Computed values

Q: What does a learned potential, harmonic, on a structure that the potential relaxed and DFT didn't give for GaSi2P [R3m]?
A: The first phononic band gap edge ratio from a machine-learned interatomic potential (upper/lower, 1 when there is no gap) is 1.03, the MLIP zero-point energy E_ZPE is 55.6 meV/atom and the MLIP vibrational entropy S_vib at 298 K is 88.0 J/(mol K).

In the lab, KF (Fm-3m) shows a linear thermal expansion coefficient of 30 10⁻⁶/K, a Grüneisen parameter of 1.45 (298.15 K, thermodynamic), a heat capacity of 48.98 J/(mol K) (298.15 K) and a standard entropy of 66.57 J/(mol K) (298 K).
Q: What does DFT-PBEsol give for rock-salt KF?
A: The α_V/3 (300 K) is 33.05 10⁻⁶/K, the mode-averaged Grüneisen parameter at T = 300 K is 1.599, the Cp (300 K) is 49.48 J/(mol K) and the entropy at 298.15 K is 66.52 J/(mol K).

Experimentally, AlH3 (R-3c) at ambient pressure has a heat capacity of 40.2 J/(mol K) (single crystal, 298 K).
Q: What does DFT (LDA) give for α-alane (AlH3) (under 3 GPa)?
A: The lowest optical-branch frequency at the BZ center (negative for an imaginary mode) is 284.8 1/cm, the α_V/3 (300 K) is 6.050 10⁻⁶/K, the basal-plane linear expansion coefficient α_⊥ at 300 K is 6.959 10⁻⁶/K, the α_c at 300 K is 4.233 10⁻⁶/K, the mode-averaged Grüneisen parameter at T = 300 K is 0.462 and the Cp (300 K) is 38.320 J/(mol K).

Task: estimate the DFT-PBEsol result for L10 PtZn [P4/mmm] (at 5 GPa).
Answer: lowest optical-branch frequency at the BZ center (negative for an imaginary mode) 171.2 1/cm, α_V/3 (300 K) 9.456 10⁻⁶/K, mode-averaged Grüneisen parameter at T = 300 K 2.235, Cp (300 K) 48.80 J/(mol K) and entropy at 298.15 K 72.26 J/(mol K)

Task: estimate the a learned potential, harmonic, on a structure that the potential relaxed and DFT didn't result for tetragonal aluminum tin tantalum oxide AlSnTaO6 [P4_2nm, #102].
Answer: first phononic band gap edge ratio from a machine-learned interatomic potential (upper/lower, 1 when there is no gap) 1.03, MLIP zero-point energy E_ZPE 77.6 meV/atom and MLIP vibrational entropy S_vib at 298 K 142.2 J/(mol K)

Task: estimate the PET-OMAD-S (machine-learned potential) result for tetragonal intermetallic NbRh [P4/mmm, #123].
Answer: entropy at 298.15 K 69.54 J/(mol K)

Task: estimate the r2SCAN, harmonic, at constant volume result for tetragonal lithium calcium magnesium fluoride Li8Ca3MgF16 [I4/mmm, #139].
Answer: isochoric heat capacity at 298 K from r2SCAN harmonic lattice dynamics 574 J/(mol K)

In experiments on GeTe (R3m) at ambient pressure, the standard entropy is 89.956 J/(mol K) (298 K).
Task: estimate the PET-OMAD-S (machine-learned potential) result for α-GeTe [R3m, #160] (under 3 GPa).
Answer: entropy at 298.15 K 85.16 J/(mol K)

Q: What does r2SCAN, harmonic, at constant volume give for trigonal B1 N1 Sc3 [P3m1, #156]?
A: The isochoric heat capacity at 298 K from r2SCAN harmonic lattice dynamics is 102.0 J/(mol K).

Task: estimate the PBEsol, quasi-harmonic to first order, at constant pressure, with the electrons' part, if any result for orthorhombic B2 Gd3 N3 [Cmmm, #65].
Answer: constant-pressure heat capacity at 300 K calculated with PBEsol 155.2 J/(mol K)

Task: estimate the PET-MAD, harmonic (on a structure that the potential relaxed and DFT didn't) result for tetragonal rubidium platinum thallium telluride RbPtTl4Te2 [P4/mmm, #123] (element: Rb).
Answer: first phononic band gap edge ratio from a machine-learned interatomic potential (upper/lower, 1 when there is no gap) 1, MLIP zero-point energy E_ZPE 12.7 meV/atom, MLIP vibrational entropy S_vib at 298 K 444.0 J/(mol K), harmonic heat capacity at 298 K by a learned potential 197.6 J/(mol K), centroid of the Rb partial VDOS from a machine-learned force field (MLFF) 48 1/cm and MLIP-predicted per-axis RMS thermal displacement of Rb atoms at 298 K 0.210 Å

Q: What does PET-OMAD-S (machine-learned potential) give for rock-salt YSb?
A: The α_V/3 (300 K) is 10.45 10⁻⁶/K, the mode-averaged Grüneisen parameter at T = 300 K is 1.484, the Cp (300 K) is 49.00 J/(mol K) and the entropy at 298.15 K is 78.80 J/(mol K).

As measured, LiCoO2 (R-3m) has a linear thermal expansion coefficient of 13 10⁻⁶/K (polycrystal, 95% dense, 323 to 673 K, dilatometry) and a heat capacity of 71.56 J/(mol K) (298.15 K, adiabatic calorimetry).
Task: estimate the DFT-PBEsol result for layered LiCoO2 [R-3m, #166].
Answer: lowest optical-branch frequency at the BZ center (negative for an imaginary mode) 247.3 1/cm, α_V/3 (300 K) 11.30 10⁻⁶/K, basal-plane linear expansion coefficient α_⊥ at 300 K 7.974 10⁻⁶/K, α_c at 300 K 17.96 10⁻⁶/K, mode-averaged Grüneisen parameter at T = 300 K 1.388 and Cp (300 K) 72.84 J/(mol K)

As measured, Li2CO3 (C2/c) has a standard entropy of 90.37 J/(mol K) (298.15 K) and a heat capacity of 99.1 J/(mol K) (298 K).
Q: What does PBEsol, harmonic give for zabuyelite (Li2CO3) [C2/c]?
A: The top-to-bottom frequency ratio of the lowest-lying gap in the PBEsol phonon spectrum (1 when there is no gap) is 1.12, the ZPE (PBEsol) is 103.0 meV/atom, the harmonic lattice entropy at 298 K from PBEsol phonons is 86.4 J/(mol K) and the constant-volume heat capacity at 298 K (PBEsol, harmonic approximation) is 93.0 J/(mol K).

Task: estimate the PET-OMAD-S (machine-learned potential) result for GaBSb2 [P-4m2].
Answer: entropy at 298.15 K 122.16 J/(mol K)

Experiment gives BN (P63/mmc) a standard entropy of 15 J/(mol K) (298.15 K, evaluated compilation).
Q: What does DFT-PBE give for w-BN?
A: The entropy at 298.15 K is 6.950 J/(mol K).